First-principles data

compound  symmetry  system  functional  remark  result  expt.
Eu2FeH6  Fm-3m, #225  -  r²SCAN  -  calculated band gap 0.1 eV  -
Ca3N4  P-1, #2  -  r²SCAN  -  D_calc 2.72 g/cm³; energy relative to competing phases -1 meV per atom; E_coh per atom 4.40 eV per atom  -
ScZr2Te4  C2/m  -  r2SCAN+rVV10  -  formation energy per atom -1.2 eV per atom  -
Sc3ZrCo  C2/m, #12  -  r²SCAN  -  NN Zr–Co separation 2.33 Å; NN Sc–Co separation 2.38 Å  -
Li4MnO4  P-1, #2  -  HSE  -  largest magnitude of the magnetisation integrated over one Mn-centred atomic sphere 2.51 Bohr magnetons  -
vacancy-ordered double perovskite cesium tellurium bromide  -  sulfur-on-bromine substitution, 1 in 24  HSE  -  calculated widest band gap in the vicinity of the Fermi level 2.364 eV; calculated energy gap between occupied and unoccupied states 0.000 eV  undoped Cs2TeBr6 (Fm-3m): optical gap 2.2 eV (optical)
Ti2Nb3Zn2  C2/m, #12  -  r²SCAN  -  Zn quadrupolar coupling magnitude 11.0 MHz; highest nuclear quadrupole resonance frequency of zinc 3.12 MHz  -
BaZn2AlSi  I4mm, #107  -  r²SCAN  -  real part ε1 of the complex permittivity for 633 nm light 8.5; imaginary permittivity ε″ at 633 nm 18  -
diamond cubic Si  Fd-3m  Al on Si's site next to interstitial O  HSE  -  binding energy of the complex (positive if bound) for p-type limit, EF = Ev 0.52 eV; binding energy of the complex (positive if bound) for EF = Ev + Eg/2 0.02 eV; binding energy of the complex (positive if bound) for n-type limit, EF = Ec 0.02 eV; binding energy of the complex (positive if bound) for neutral defects 0.21 eV  -
LiMnPaO5  C2/c, #15  -  HSE  -  largest magnitude of the magnetisation integrated over one Mn-centred atomic sphere 2.61 Bohr magnetons  -
CuAlSiSe4  I-4, #82  electrons in the conduction band  HSE06+SOC  -  max. power factor/τ (T = 300 K) 9.9 ×10¹⁰ W/(m K² s); max. power factor/τ (T = 600 K) 33 ×10¹⁰ W/(m K² s); max. power factor/τ (T = 900 K) 59 ×10¹⁰ W/(m K² s)  -
Ni3Rh4  I4/mmm, #139  (1 0 5) slab  r²SCAN  -  vacuum work function 4.8 eV  -
antiperovskite La3AlN  Pm-3m  -  r2SCAN+rVV10  -  NN La–N separation 2.54 Å; NN La–Al separation 3.59 Å  -
HfV3C2As2  P3m1, #156  -  r²SCAN  -  C11 340 GPa; C12 115 GPa; C13 141 GPa; C33 362 GPa; C44 173 GPa; C14 -9.6 GPa  -
BaAgIn3  I4mm, #107  -  r²SCAN  -  bare plasma frequency ωpl 5.18 eV; root mean square (RMS) electron velocity on the Fermi surface 8.66 ×10⁵ m/s; resistivity–mean free path product (ρλ) 16.1 ×10⁻¹⁶ Ω m²; lowest free-carrier plasma energy 4.45 eV; max. plasma freq. 5.52 eV; ρ × λ (best axis) 14.1 ×10⁻¹⁶ Ω m²  -
Hg4GeS6  Cc, #9  -  r2SCAN+rVV10  -  ⟨V_Bader⟩(Hg) 23.3 Å³; ⟨V_Bader⟩(Ge) 12.0 Å³; ⟨V_Bader⟩(S) 25.8 Å³  -
LiBa4U3O12  Im-3m, #229  -  r2SCAN+U shifted to the HSE06 gap  -  zero-frequency electronic refractive index 1.98; high-frequency relative permittivity 3.91; refractive index n (λ = 589 nm) 2.02; Abbe number 37; direct absorption edge (α = 1 μm⁻¹) 4.66 eV; calculated blueshift of the absorption onset from the bandgap 0.84 eV  -
Ag2Mo3Te3O16  C2  holes  r2SCAN+SOC  The holes are so heavy that they may hop rather than move in bands, which the calculation assumes  max. power factor/τ (T = 300 K) 2.9 ×10¹⁰ W/(m K² s); max. power factor/τ (T = 600 K) 2.7 ×10¹⁰ W/(m K² s); max. power factor/τ (T = 900 K) 2.4 ×10¹⁰ W/(m K² s)  -
MgCd4S5  I-4, #82  -  r²SCAN  -  calculated band gap 2.0 eV  -
C12H11CuIN3S2  P-1, #2  -  r2SCAN+rVV10  -  C44 7.0 GPa; C55 7.5 GPa; C66 5.1 GPa; C14 0.0 GPa; C15 4.8 GPa; C16 2.5 GPa  -
NdMgPO  R-3m  -  BEEF-vdW  -  net magnetization 0.8 μB per atom  -
NbPd3Se4  P-43m, #215  -  r2SCAN+rVV10  -  g(EF) 1.22 per eV per atom  -
Y2Pd3CuSn4  P-4m2  -  r²SCAN  -  reflectance at 450 nm 44 %; reflectance at 550 nm 49 %; reflectance at 633 nm 52 %; reflectance at 650 nm 53 %  -
C7H6N2O5  Cc  -  HSE  -  calculated lowest direct bandgap 3.69 eV; calculated E_gap with SO coupling 3.69 eV  -